1. ReCo5 (#59): r2SCAN (remark: the magnetic order is undecided) largest atomic moment 1.65 μB, magnetisation 1.16 T, size of the spin polarisation at Fermi level 40 %, lead of parallel spins over the best other order 3 meV per magnetic atom
2. CuMn2O4 (P4332): r2SCAN+U largest atomic moment 4.20 μB, magnetisation 0.32 T, lead of parallel spins over the best other order -11 meV per magnetic atom
3. PdCr2Se4 (#12): r2SCAN+rVV10 largest atomic moment 2.91 μB, magnetisation 0.00 T, size of the spin polarisation at Fermi level 0.00 %, lead of parallel spins over the best other order -24.8 meV per magnetic atom
4. Sc3Co4P4 (#71): r2SCAN largest atomic moment 0.54 μB, magnetisation 0.00 T, size of the spin polarisation at Fermi level 0.00 %, lead of parallel spins over the best other order -8 meV per magnetic atom
5. high-temperature trivanadium pentoxide (#15): r2SCAN largest atomic moment 1.43 μB, magnetisation 0.72 T, size of the spin polarisation at Fermi level 100 % [measured: V3O5 (P2/c): ordered moment 0.67 μB (for V, 1.5 K, neutron powder diffraction)]
6. La4Ti2O9 (P2/c): r2SCAN+U largest atomic moment 0.63 μB, magnetisation 0.06 T
7. Fe7Ge (#12): r2SCAN+rVV10 largest atomic moment 2.72 μB, magnetisation 2.22 T, size of the spin polarisation at Fermi level 17 %, lead of parallel spins over the best other order 156 meV per magnetic atom
8. Na3Li2Fe3Zr2Ti2O15 (#150): HSE06 largest atomic moment 3.80 μB, magnetisation 0.00 T, lead of parallel spins over the best other order -231 meV per magnetic atom